The measured electron affinity of thallium is 0.32 eV.

The electron affinity of the tin atom is 1.11 eV.

The electron affinity of carbon is 1.26 eV.

The measured electron affinity of molybdenum is 0.75 eV.

Krypton has no positive electron affinity: its atomic anion is unbound.

In the gas phase, yttrium has an electron affinity of 0.31 eV as a free atom.

In the gas phase, tellurium has an electron affinity of 1.97 eV as a free atom.

For zirconium, the electron affinity is 0.43 eV.

The electron affinity of potassium is 0.50 eV.

The measured electron affinity of cerium is 0.60 eV.